Computed values

crystal, symmetry, system, functional, remark, result, experiment
thiourea (CH4N2S), Pnma, -, r2SCAN+rVV10, -, me*[001] 0.99 m₀; effective mass of electrons along the crystallographic b axis 1.5 m₀; electron effective mass along the a axis 4.1 m₀, -
Bi2GeTe4(0001) slab, R-3m, -, r2SCAN+rVV10, -, specific surface energy 0.15 J m-2, -
Ag4Pd, C2/m, -, r²SCAN, -, ρλ along the worst axis 10.6 ×10⁻¹⁶ Ω m², -
VMg4O5, R-3m, temperature: 300, Boltzmann equation in r2SCAN+U, -, mean fractional linewidth ⟨Γ/ω⟩ at room temperature from the r2SCAN+U phonon Boltzmann equation 0.69 %; κC/(κP + κC) at room temperature (r2SCAN+U phonon BTE) 1.82 %, -
SnHgSe2, P3m1, -, mBEEF, doubtful: it includes the strain energy of another functional's geometry, ΔHf -0.17 eV per atom, -
In7GaO12, C2/c, "In on Ga's site, in the growth that favours it most", r2SCAN with HSE06 band edges, "Its formation energy is below zero at every Fermi level, so either the crystal takes up this defect in bulk, or a competing phase that would limit it isn't listed", E_form at the VBM (q = 0) -0.24 eV, -
La4CaSi3O13, P6_3, -, r²SCAN, -, dimensionless Fröhlich coupling strength for electrons 4.77; conduction-band polaron binding energy 267 meV; hole Fröhlich coupling constant 8.95; ⟨ħω_LO⟩ 52 meV, -
Ti2Sc2N3, C2/m, -, r²SCAN, -, relative increase in electrical resistivity with temperature at room temperature 0.48 % per K; volume resistivity at 77 K 1.9 μΩ cm; electrical resistivity ρ at room temperature of a 8 nm wire oriented along the most favourable of the three axes 54 μΩ cm; current-weighted electron mean free path at room temperature 5.7 nm; Drude relaxation time at room temperature 16 fs; electron thermal conductivity ke at room temperature (WF law) 17 W/mK, -
Ti2Ge5C7, R3m, -, GFN1-xTB (tight binding), -, volume 12.2 Å³ per atom, -
Rh2FeCuO5, P-6m2, -, r2SCAN+U, -, spin-spiral stabilization energy relative to the most stable collinear configuration 18.2 meV per magnetic atom; spin rotation per unit length along the spiral propagation direction 755 ° per nm; spin-spiral wavelength λ 5 angstrom; departure from collinearity between the closest mutually rotated neighbouring moments in the spiral 60 degrees, -
Sc2GeTe4, C2/m, valence-band holes, HSE06 + SOC, -, 300 K Seebeck coefficient when doped to 1e+18 carriers per cubic centimeter 445 uV/K; 300 K Seebeck coefficient when doped to 1e+19 carriers per cubic centimeter 255 uV/K; 300 K Seebeck coefficient when doped to 1e+20 carriers per cubic centimeter 106 uV/K; 300 K Seebeck coefficient when doped to 1e+21 carriers per cubic centimeter 40 uV/K, -
copper germanium telluride, Imm2, evaluated at temperature T = 300 K, r2SCAN+rVV10, -, frequency ω at which the normalized cumulative κL reaches 50% 37 cm^-1; frequency ω at which the normalized cumulative κL reaches 90% 77 cm^-1, -
PtCuF6, P-1, -, r²SCAN, -, magnitude of ms(Cu) with SOC 0.77 μB; total ms (with SOC) 0.99 μB per formula unit, -
Tb2GeB2O8, Pbcn, evaluated at temperature T = 300 K, r²SCAN, -, "phonon thermal conductivity 6.0 W/mK; κL (isotopically pure) 6.1 W/mK; polycrystalline lattice thermal conductivity (100 nm grain size) 3.8 W/mK; lattice thermal diffusivity 2.4 mm²/s; heat capacity at constant volume (Cv) 2.53 MJ/(m³ K); anharmonic linewidth/frequency (heat-capacity-weighted, %) 1.1", -
Ti2Pt2CuPdAu2, P-4m2, 2 + 2 superlattice, r²SCAN, -, volume 15.2 Å³ per atom, -
CrFeSi2, P21, -, r²SCAN, -, "max. atomic-sphere spin moment ms 1.50 μB; altermagnetic stabilisation energy, min E_other − min EAM -39 meV per magnetic atom", -
IrWP, Pnma, -, r²SCAN, -, ρλ along the worst axis 120 ×10⁻¹⁶ Ω m², -
InSbSe4, P2/m, valence-band holes, HSE06 + SOC, -, maximum power factor per unit relaxation time (PF/τ) for Seebeck magnitudes ≥ 100 μV/K at room temperature 8.6 ×10¹⁰ W/(m K² s), -
Ta2Te3Se, P-6m2, -, r2SCAN+rVV10, -, ⟨V_Bader⟩(Ta) 15.6 Å³; ⟨V_Bader⟩(Te) 32.5 Å³; ⟨V_Bader⟩(Se) 28.7 Å³, -
Mg3AgAu2, P4/mmm, -, r²SCAN, -, EFG tensor eigenvalue Vzz for Ag 0.79 ×10²¹ V/m²; asymmetry parameter of the electric field gradient at Ag 0.00, -
SrSc2O4, Pnma, Dy on Sr's site, HSE, further charges may be stable; 4f levels left out, (+/0) defect level above the top of the valence band 5.12 eV; (+/0) defect level below the bottom of the conduction band 0.04 eV, -
WNaBr6, C2/c, -, r2SCAN+U+rVV10, -, volume 30.1 Å³ per atom, -
Gd2TeS2, P-3m1, -, r2SCAN+rVV10, -, Néel temperature 6.4 K; molecular-field ordering temperature 10 K; Curie-Weiss temperature θCW -15 K; width of the magnon spectrum 1.1 meV; maximum magnon velocity v_max 0.54 km/s; slowest magnon speed 0.33 km/s, -
strontium stannate, C2/c, -, r²SCAN, -, CBM effective mass 0.41 m₀, -
CuFe2Zr6, Immm, -, r²SCAN, -, average partial charge on zirconium by Bader partitioning 0.89 e; average partial charge on iron by Bader partitioning -1.89 e; average partial charge on copper by Bader partitioning -1.58 e, -
PdTe2, P-3m1, -, PBEsol + SOC, -, Drude plasma frequency in the a direction 5.5 eV; plasma frequency ωp along c 5.0 eV, "plasma energy = 4.5 eV (roughly, in the basal plane, at a low temperature, from the optical conductivity's spectral weight, on a single crystal)"
Ca3Pd2P4, C2/m, -, r²SCAN, "metallic, and in good metals electrons carry most of the heat", bulk/shear modulus ratio 1.84; longitudinal wave velocity 5.79 km/s; S-wave velocity VS 3.25 km/s; mean sound speed 3.62 km/s; Debye temperature θD 401 K; minimal lattice thermal conductivity (k_min) 0.95 W/mK, -
Cu3VSe4, P-43m, (100) surface, r²SCAN, may be polar, specific surface energy 0.62 J m-2, -
AlGa5Sb6, Pmm2, "substitutional Zn on the Ga site (ZnGa) (site 2 of 3), 1 out of 10", r2SCAN+D3(BJ)-ATM, -, energy of substitution 0.47 eV, -
InPbF4, P-1, -, r²SCAN, -, CBM effective mass 0.94 m₀, -
AuAg2Sr(1 0 3) slab, I4/mmm, -, GGA-PBEsol, -, specific surface energy 0.40 J m-2, -
PtPb2, I4/mcm, -, r²SCAN, -, volume 23.8 Å³ per atom, -